No
First ionization energy: 639 kJ/mol

Ba
First ionization energy: 503 kJ/mol